First-principles data

We ran HSE06+D3 on monoclinic Pb16O15S [Cm, no. 8] and found that its volume is 19.1 A^3/atom.

We ran r²SCAN+rVV10 with HSE06 band edges on v_As in tetragonal In2AlAs3 [I-4m2, no. 119] (site 2c at 0 0.5 0.25) (remark: further charges may be stable) and found that its transition level ε(-/+) measured from the VBM is 0.57 eV and its transition level ε(-/+) measured down from the CBM is 0.55 eV.

When trigonal RbCaNpCl6 [P-31c, no. 163] is calculated with r²SCAN+rVV10 shifted to the HSE06 gap, the threshold energy for direct absorption of 1 per micrometer is 5.09 eV, the calculated E_onset − Eg is 1.26 eV, the threshold energy for direct absorption of 10 per micrometer is 5.23 eV, the coefficient of direct absorption for 589 nm light is 0.00 per μm and the limiting efficiency of a 0.5-micrometre-thick solar cell based on the direct absorption spectrum is 0.0 %.

We ran r²SCAN+U+rVV10 shifted to the HSE06 gap on trigonal KNiRuBr6 [P312, no. 149] and found that its no(589 nm) is 2.22 and its refractive index at 589 nm for light polarized along c is 2.04.

When K4V2O7 [C2/m] is calculated with r2SCAN, the calculated minimum direct band gap is 3.90 eV.

We ran r²SCAN+rVV10 on monoclinic Hg2PCl2 [C2/m, no. 12] (remark: has imaginary modes) and found that its frequency of the most unstable phonon mode is -26 cm^-1 and its high-frequency edge of the phonon DOS is 489 cm^-1.

When a (10-10) slab of hexagonal Y3CoAl3Sn2 [P-62m, no. 189] (6.2 Å film) is calculated with r2SCAN, the work function is 3.72 eV.

When tetragonal Na2NpF8 [I4/mmm, no. 139] is calculated with r²SCAN+U, the site-projected magnetic moment of Np is 0.95 Bohr magnetons.

When monoclinic Nb7Se12 [C2/m, no. 12] is calculated with r²SCAN+rVV10, the elastic tensor component C11 is 159 GPa, the elastic tensor component C12 is 40.8 GPa, the elastic tensor component C13 is 20.5 GPa, the elastic tensor component C22 is 160 GPa, the elastic tensor component C23 is 20.6 GPa and the elastic tensor component C33 is 79.4 GPa.

We ran r²SCAN+rVV10 on cubic Mg3MnSe4 [P-43m, no. 215] and found that its per-atom electron population of the occupied Mn(3d) states is 5.3, its normalized first moment of the occupied Mn 3d projected density of states about the VBM is -2.31 eV, its per-atom electron population of the occupied Se(4p) states is 5.3 and its normalized first moment of the occupied Se 4p projected density of states about the VBM is -2.04 eV.

When orthorhombic sodium yttrium orthosilicate [Pnma, no. 62] (at 300 K) is calculated with r2SCAN, the a-axis lattice thermal conductivity of a single 100 nm grain is 3.3 W/mK, the grain-interior phonon thermal conductivity parallel to b at 100 nm grain size is 4.4 W/mK and the lattice thermal conductivity κL of an individual 100 nm crystallite along the c axis is 3.9 W/mK.

We ran r²SCAN-L on trigonal silicon carbide [P3m1, no. 156] and found that its formation energy per atom is -0.30 eV atom⁻¹. In the lab, SiC (cubic, beta, F-43m) shows a formation enthalpy of -65.3 kJ/mol (298.15 K).

We ran r²SCAN+rVV10 on orthorhombic La2CoS [Cmcm, no. 63] and found that its cobalt electric field gradient (Vzz) is 1.31 ×10²¹ V/m², its asymmetry parameter η of the Co EFG tensor is 0.03, its abs(CQ) for Co is 13.3 MHz, its highest Co NQR frequency is 2.85 MHz, its sulfur electric field gradient (Vzz) is 0.65 ×10²¹ V/m² and its asymmetry parameter η of the S EFG tensor is 0.27.

When MgCrO(PO4) [C2/c] is calculated with r²SCAN+U, the density ρ is 3.48 g/cm³.

When orthorhombic ordered Sr0.5Ca1.5Sn [Pmc21, no. 26] is calculated with r2SCAN (remark: signs depend on the cell's orientation), the piezoelectric modulus d15 is 5.7 pC/N, the piezoelectric modulus d24 is -6.1 pC/N, the piezoelectric modulus d31 is 0.8 pC/N, the piezoelectric modulus d32 is -4.3 pC/N and the piezoelectric modulus d33 is 4.2 pC/N.

When orthorhombic Zr2AlB2 [Cmmm, no. 65] is calculated with r2SCAN, the calculated bandgap is 0.00 eV.

When Na2USe4 [Cmmm] is calculated with HSE06, the calculated bandgap is 1.20 eV.

We ran HSE06 on sylvanite (AgAuTe4) and found that its calculated minimum direct band gap is 0.87 eV.

We ran vdW-DF-cx on Bi2MnTe4 [R-3m] and found that its bulk elastic modulus is 37 GPa.

We ran r2SCAN on rhombohedral CdSiF6 [R-3, no. 148] (-1% biaxial strain in the (10-10) plane) and found that its wavenumber of the lowest-lying optical phonon at the Brillouin zone centre (negative if imaginary) is 125.9 cm^-1.

We ran HSE06 on Zr4Cu3PdAl4 [P2/m] and found that its volume is 16.6 A^3/atom.

When rhombohedral CoHfF6 [R-3, no. 148] is calculated with r²SCAN+U, the mean on-site interatomic force constant (IFC) for Co is 208 N/m, the mean on-site interatomic force constant (IFC) for Hf is 495 N/m and the mean on-site interatomic force constant (IFC) for F is 130 N/m.

When Fe(NH3)2C2O4 [C2/c] is calculated with r²SCAN+U+rVV10, the elastic tensor component C11 is 33.1 GPa, the elastic tensor component C12 is 15.5 GPa, the elastic tensor component C13 is 18.5 GPa, the elastic tensor component C22 is 27.6 GPa, the elastic tensor component C23 is 28.9 GPa and the elastic tensor component C33 is 49.7 GPa.

We ran r2SCAN on tetragonal BaLa2ZnO5 [I4/mcm, no. 140] and found that its per-atom electron population of the occupied Ba(5p) states is 5.9, its normalized first moment of the occupied Ba 5p projected density of states about the VBM is -11.12 eV, its per-atom electron population of the occupied La(5d) states is 1.2, its normalized first moment of the occupied La 5d projected density of states about the VBM is -2.24 eV, its per-atom electron population of the occupied La(4f) states is 0.2 and its normalized first moment of the occupied La 4f projected density of states about the VBM is -1.37 eV.

We ran r²SCAN+rVV10 on Sn0.66Zn0.34O1.66 glass (remark: a learned potential made the glass) and found that its average Born dynamical charge of oxygen is -2.07 e, its average Born dynamical charge of tin is 4.06 e and its average Born dynamical charge of zinc is 2.23 e.

We ran r2SCAN on ScPd5Ga2 [I4/mmm] and found that its per-atom electron population of the occupied Ga(4p) states is 2.2 and its EF-referenced center of mass of the occupied Ga 4p partial DOS is -4.33 eV.

We ran r2SCAN on Zr2Zn3 [Cmcm] and found that its formation energy per atom is -0.31 eV atom⁻¹.

When hexagonal RuZn2Si [P63/mmc, no. 194] is calculated with r2SCAN, the average interband ε₂ between 800 and 2500 nm is 12.

We ran r2SCAN on a (211) slab of antifluorite dipotassium oxide and found that its surface formation energy is 0.41 J m⁻².

We ran GAM on rock-salt thallium(I) chloride [Fm-3m, no. 225] (-2% biaxial strain in the (110) plane) and found that its wavenumber of the lowest-lying optical phonon at the Brillouin zone centre (negative if imaginary) is 64.24 cm^-1, its average ε∞ is 3.839 and its long-wavelength refractive index n∞ averaged over polarisation directions is 1.959. Experiment gives unstrained TlCl (Pm-3m) an electronic permittivity of 5.1 (table mostly at 300 K) and a refractive index of 2.247 (at 589 nm).

When rhombohedral Co3Al3Si [R-3m, no. 166] is calculated with r2SCAN, the colour parameter L* is 74, the CIE b* is 13 and the CIELAB chroma is 13.

When rhombohedral Cu3NbSeS3 [R3m, no. 160] is calculated with r2SCAN, the formation energy per atom is -0.69 eV atom⁻¹.